DFT results

* rock-salt BaS, under biaxial strain of -0.75% in the (111) plane: PET-OMat-S+D3(BJ) (machine-learned potential) cell volume per atom 32 Å3/atom; vs experimental value: unstrained BaS (Fm-3m): volume 32.58 Å³/atom (diffraction)